Mo₃O₁₂Y₂ (space group No. 113), Mg substituting for Y
functional: r2SCAN with HSE06 band edges
number of unpaired electrons (q = +1): 0.00
number of unpaired electrons (q = 0): 1
number of unpaired electrons (q = -1): 0.00

GeLa₂Pt (space group No. 38)
functional: DFT-PBEsol
intrinsic resistivity at 300 K: 62.5 μΩ-cm

Fe₂Ge₂Ho (space group No. 139)
functional: r2SCAN, with independent particles
365 nm k value of the film: 1.89
n_film(365 nm): 2.63

LaPS (space group No. 62)
functional: r2SCAN + SOC
remark: The undoped crystal's own electrons and holes change the coefficient by 10 μV/K or more up to 10¹⁹ per cm³ at 600 K and up to 10²⁰ at 900 K, and the second set's often at heavier doping and lower temperature too. Those values, of which some even have their sign reversed, hang on the gap, and on giving electrons and holes the same relaxation time. r2SCAN usually makes a gap too narrow. HSE06 gives these bands a gap of 0.73 eV
σcc/τ at zero doping and T = 300 K: 0.00020 ×10¹⁸ per Ω m s
σcc/τ at zero doping and T = 600 K: 0.053 ×10¹⁸ per Ω m s
σcc/τ at zero doping and T = 900 K: 0.39 ×10¹⁸ per Ω m s

A-La₂O₃, +3% shear deformation between [1-100] and [0001]
functional: DFT-HSE06
remark: doubtful
mh* (harmonic average over directions): 1.541 m_0

Cu₂InPt₉ (space group No. 123)
functional: DFT-r2SCAN
copper electric field gradient (Vzz): -0.24 ×10²¹ V/m²
EFG asymmetry parameter η at the Cu site: 0.00
magnitude of the Cu quadrupole coupling constant: 1.25 MHz
highest-frequency Cu NQR line: 0.626 MHz
indium electric field gradient (Vzz): 0.58 ×10²¹ V/m²
EFG asymmetry parameter η at the In site: 0.00

Cl₆Cs₂FeRb (space group No. 225)
functional: r2SCAN+U+rVV10
spacing between the uppermost valence band and the next one of like spin: 0.00 eV

BrF₈H₂Sr (space group No. 2)
functional: DFT-r2SCAN
conduction-band effective mass: 37.00 m_0

α-CW₂ (space group No. 164)
functional: LAK
remark: doubtful: it includes the strain energy of another functional's geometry
heat of formation: 0.09 eV atom⁻¹
lab value: formation enthalpy -26.4 kJ/mol (298 K)

Ca5Pd4Zn (space group P4/mmm)
functional: DFT-r2SCAN
maximum ρλ over the transport axes: 29.3 ×10⁻¹⁶ Ω m²

SrAl2 (space group Imma), Al 2p3/2 core level
functional: DFT-HSE06
core-level binding energy referenced to the Fermi level: 72.68 eV

Al₃CoNiRu (space group No. 99), (110)-plane biaxial strain: +2%, cell clamped out of plane
functional: DFT-r2SCAN
lowest zone-center optical phonon frequency (negative if imaginary): 129.3 1/cm

Na₂NiSe₄Ta(100) slab (space group No. 15)
functional: r2SCAN+rVV10
remark: perhaps lowered by a distortion
specific surface energy: 0.22 J/m²

zincblende GaN
functional: r2SCAN with the gap of HSE06, with independent particles
365 nm k value of the film: 0.12
n_film(365 nm): 2.49

Ba2ZnO3 (space group C2/c), Co substituting for Zn, 1 in 4
functional: r2SCAN+rVV10
M_tot per cell: 3 μ_B
highest spin magnetic moment among all atomic sites: 2.409 μ_B

Ca₂CoRuSn₄ (space group No. 38), (001) plane strained biaxially by +0.5%
functional: MACE-MPA-0 (machine-learned potential)
E(ε) − E(0): 0.499 meV atom⁻¹
average in-plane stress (tensile positive): 0.730 GPa

Al₁₀CrFe (space group No. 149), double counting: fixed, bands: pbesol, kelvin: 600
functional: PBEsol+DMFT at 600 K with a fixed double counting
magnetic-ion character at the poorer band edge in DMFT, set to 0 if gapless or if a wide band determines the gap: 0.00 %

MnSi (space group No. 221)
functional: DFT (LDA)
remark: without LO-TO splitting
highest Γ-point phonon frequency: 365 1/cm
lab value: MnSi (P213): highest zone-centre phonon 452 cm⁻¹ (single crystal, 17 K, Raman scattering)

H₂SSeY₂ (space group No. 164)
functional: DFT-HSE06
computed band gap: 2.78 eV

F₆PbRu (space group No. 2)
functional: DFT-r2SCAN
magnetic moment: 0.25 μB per atom

K2Hg(BrO3)2(NO3)2 (space group Pnnm)
functional: DFT-HSE06
computed band gap: 4.20 eV

Ca₂S₄Si (space group No. 40)
functional: DFT-r2SCAN
average volume per atom: 22.7 Å³/atom

Sr2Ag4Al3 (space group Fmmm)
functional: DFT-r2SCAN
maximum ρλ over the transport axes: 16.4 ×10⁻¹⁶ Ω m²

Ca2AuBi (space group P4/mmm)
functional: r2SCAN+rVV10
ħω_p: 4.19 eV
rms Fermi velocity ⟨v_F²⟩^(1/2): 8.12 ×10⁵ m/s
figure of merit ρ0λ: 24.0 ×10⁻¹⁶ Ω m²
minimum plasma frequency: 2.30 eV
max. plasma freq.: 6.49 eV
electrical resistivity times electron mean free path (ρ·λ) for transport along the best axis: 10.5 ×10⁻¹⁶ Ω m²

BaCuO₇Te₂ (space group No. 40), neutral O vacancy, O-rich growth, Wyckoff site 4b at x = 0.25, y = 0.48, z = 0.97
functional: DFT-r2SCAN
formation energy of the unrelaxed defect: 3.03 eV
change in net magnetisation: 0.0 μ_B

orthorhombic BaSi₂
functional: r2SCAN + SOC
remark: The undoped crystal's own electrons and holes change the coefficient by 10 μV/K or more up to 10¹⁸ per cm³ at 900 K, and the second set's often at heavier doping and lower temperature too. Those values hang on the gap, and on giving electrons and holes the same relaxation time. r2SCAN usually makes a gap too narrow. HSE06 gives these bands a gap of 1.28 eV
intrinsic Seebeck coefficient along the a axis at 600 K: 458 μV K⁻¹
intrinsic Seebeck coefficient along the a axis at 900 K: 296 μV K⁻¹
undoped b-axis Seebeck coefficient at 600 K: -437 μV K⁻¹
undoped b-axis Seebeck coefficient at 900 K: -444 μV K⁻¹
thermopower S (undoped, c direction, 600 K): -275 μV K⁻¹
thermopower S (undoped, c direction, 900 K): -295 μV K⁻¹

Hf₂Pt₂Y (space group No. 139)
functional: DFT-r2SCAN
maximum ρλ over the transport axes: 16.6 ×10⁻¹⁶ Ω m²

O₁₅Pb₅Ti₃Zr₂ (space group No. 25)
functional: DFT-r2SCAN
average Bader volume per Pb atom: 20.4 Å^3
average Bader volume per Zr atom: 10.1 Å^3
average Bader volume per Ti atom: 7.3 Å^3
average Bader volume per O atom: 13.2 Å^3

Al₃Ir₄Mn₂ (space group No. 139)
functional: DFT-r2SCAN
largest atom-resolved magnetic moment: 3.76 μ_B
magnetic polarization J: 0.00 T
abs((N_↑ − N_↓)/(N_↑ + N_↓)) at EF: 0.00 %
ferromagnetic stabilization energy relative to the lowest competing magnetic order: -379.7 meV per magnetic atom

Br₅LiRb₂Sr (space group No. 36)
functional: r2SCAN + SOC
SOC-induced valence-band spin splitting: 0.00 meV
spin-splitting parameter α of the valence band: 0.10 eV Å
spin splitting of the conduction band: 0.00 meV

Al₂BiSb (space group No. 122), O substituting for Bi, under the most favorable growth conditions for the defect
functional: r2SCAN+rVV10 with HSE06 band edges
formation energy for EF in the middle of the band gap: 3.17 eV

LaMoO₄ (space group No. 15)
functional: r2SCAN+U
F_vib(50 K): 62 meV atom⁻¹
F_vib(100 K): 60 meV atom⁻¹
F_vib(200 K): 50 meV atom⁻¹
F_vib(298 K): 31 meV atom⁻¹
F_vib(600 K): -62 meV atom⁻¹
F_vib(1000 K): -241 meV atom⁻¹